DFT results

compound & space group & functional & result & observed \\
\hline
CdI2-type vanadium diiodide & - & r2SCAN+U+rVV10 & site moments (I) 0.00 μB & - \\
antiperovskite Mn4N & Pm-3m & r2SCAN & site moments (N) -0.08 μB & - \\
Ba2YReO6 & Fm-3m & r2SCAN & site moments (Re) 0.92 μB; site moments (O) 0.03 μB & ordered moment 0.47 μB (powder, for Re, 6 K, elastic neutron scattering) \\
K2CuU3S8 & R3m & r2SCAN+rVV10 & site moments (Cu) -0.06 μB & - \\
AgCd3(CO3)4 & C2 & r2SCAN & site moments (Ag) 0.28 μB & - \\
Rb4(O2)Br3 & C2/c & r2SCAN+rVV10 & site moments (O) 0.31 μB & - \\
Co3Se8 & R-3 & r2SCAN & site moments (Co) 0.52 μB & - \\
VRu2Ir & Amm2 & r2SCAN & site moments (Ir) -0.08 μB & - \\
Cs2Ag2Ni(SCN)6·2H2O & P21/c & r2SCAN+rVV10 & site moments (Ni) 1.67 μB & - \\
FePd12Ag3 & P4/mmm & r2SCAN & site moments (Fe) 3.58 μB & - \\
MnNiRh4Ga2 & P4/mmm & r2SCAN & site moments (Mn) 3.87 μB; site moments (Ni) 1.18 μB; site moments (Rh) 0.52 μB & - \\
Sc5Bi2As2 & Cmce & r2SCAN & site moments (Bi) -0.04 μB; site moments (As) -0.04 μB & - \\
CaMn4Se8 & R-3m & r2SCAN & site moments (Ca) 0.05 μB & - \\
Cs2Cu3FeF12 & C2/m & r2SCAN+U & site moments (Fe) 4.02 μB & - \\
Tl5V3Cl12 & P-62m & r2SCAN+U+rVV10 & site moments (V) 2.28 μB & - \\
V2Rh3Pt3 & P-6m2 & r2SCAN & site moments (Rh) -0.23 μB; site moments (Pt) -0.09 μB & - \\
Ca6RhBi2 & P-62m & r2SCAN+rVV10 & site moments (Rh) -0.21 μB; site moments (Bi) 0.04 μB & - \\
TiMnCo2Rh2Al2 & P-4m2 & r2SCAN & site moments (Ti) -0.38 μB; site moments (Mn) 3.51 μB; site moments (Co) 1.15 μB; site moments (Rh) 0.14 μB & - \\
AgMn2SnSe4 & I-42m & r2SCAN+rVV10 & site moments (Mn) 4.24 μB; site moments (Sn) -0.09 μB; site moments (Se) -0.06 μB & - \\
MnFeCrSe4 & P4122 & r2SCAN & site moments (Mn) 4.06 μB; site moments (Fe) -3.72 μB; site moments (Cr) 2.98 μB & - \\
SrFeAl3 & Pm-3m & r2SCAN & site moments (Sr) 0.06 μB; site moments (Fe) 0.94 μB & - \\
Fe7Ir & P4/mmm & r2SCAN & site moments (Ir) 0.73 μB & - \\
Mn2NiAl & F-43m & r2SCAN & site moments (Ni) 0.23 μB & - \\
YMnAl3 & Pnma & r2SCAN & site moments (Y) -0.04 μB; site moments (Mn) 3.04 μB & - \\